With PET-OMat-S (machine-learned potential), we obtain for Ga5FeHf (space group P4/mmm) (remark: without LO-TO splitting) a top zone-centre optical mode of 290 cm-1. Calculations on a Pt(111) contact to NaRhO2(0001), fit 2 with r2SCAN+rVV10 with HSE06 band edges (remark: this method failed a lab check: a barrier's change between two metals on one substrate) yield a Schottky barrier Φ_n of 2.08 eV and a Schottky barrier Φ_p of 1.17 eV. With r²SCAN, we obtain for In2ScSr (space group Pmma) a 400–700 nm absorption cross section per volume of a sphere in water in the small-particle limit of 18 μm²/μm³ and a 700–1350 nm absorption cross section per volume of a sphere in water in the small-particle limit of 5.7 μm²/μm³. Calculations on HfTiS2Se2 (space group P3m1) with rVV10 (remark: doubtful: the average over energy may be far from the value at the Fermi level itself, and can even change the other way) yield a DOS within ~0.4 eV of E_F of 0.261 states/eV per atom. With r²SCAN, we obtain for Sn2GaCa6 (space group P-62m) a number of electrons in occupied 5p states per Sn atom of 4.3 and an occupied Sn 5p band centre relative to E_F of -1.41 eV. Calculations on RuCrNb2 (space group P4/mmm) with r²SCAN yield a hyperbolic spectral bandwidth Δ(ħω) of 0.00 eV and an average interband ε₂ between 800 and 2500 nm of 49. Calculations on a neutral Sb vacancy in SrSbO2Cl (space group Cmcm) (30-atom cell, from the pure elements) with PET-OMat-S (machine-learned potential) yield a formation enthalpy of 5.39 eV. Calculations on Ba2GeS4 (space group Ama2) (on the lattice of Ba2SiS4) with GGA-PBEsol yield a calculated min. direct gap of 2.643 eV. With r²SCAN, we obtain for Hf6CuSn2 (space group P-62m) a main component V_zz of the EFG tensor at Cu of 2.93 ×10²¹ V/m², a η_Q(Cu) of 0.00, an absolute value of eQV_zz/h at the copper nucleus of 15.6 MHz, a highest nuclear quadrupole resonance frequency of copper of 7.80 MHz, a main component V_zz of the EFG tensor at Sn of 8.83 ×10²¹ V/m² and a η_Q(Sn) of 0.00. Calculations on ordered Ba0.5Sr0.5In (space group Pmm2) with r²SCAN yield a main component V_zz of the EFG tensor at Ba of 2.08 ×10²¹ V/m², a η_Q(Ba) of 0.37, an absolute value of eQV_zz/h at the barium nucleus of 11.8 MHz, a highest nuclear quadrupole resonance frequency of barium of 6.05 MHz, a main component V_zz of the EFG tensor at Sr of -1.65 ×10²¹ V/m² and a η_Q(Sr) of 0.28. With r²SCAN, we obtain for Ga4CuPtSc2 (space group Amm2) a bulk modulus B of 120 GPa. Calculations on the (011) surface of Cr3FeAs4 (space group P2/m) with r²SCAN yield an E_surf of 1.21 J/m^2. With r2SCAN+D3(BJ), we obtain for SiF4 (space group I-43m) (at 2 GPa) a mean atomic volume of 13.1 Å³/atom. As measured, SiF4 (I-43m) at ambient pressure has a volume of 15.83 Å³/atom (diffraction). With r²SCAN, we obtain for Ni5Si3 (space group C2/c) a net magnetic moment μ of 0.00 μ_B/atom. With r2SCAN with HSE06 band edges, we obtain for cobalt incorporated on the scandium sublattice in ordered Sc2Se0.5S2.5 (space group C2/m) (most favourable growth environment for this defect, position 4i, (x, y, z) = (0.18, 0, 0.12)) a formation energy with the Fermi level at midgap of 1.31 eV. With GGA-PBEsol, we obtain for the PdMgSrSi2(100) surface (space group I-4m2) (6.3 Å thick layer) a calculated E_g of 0.00 eV.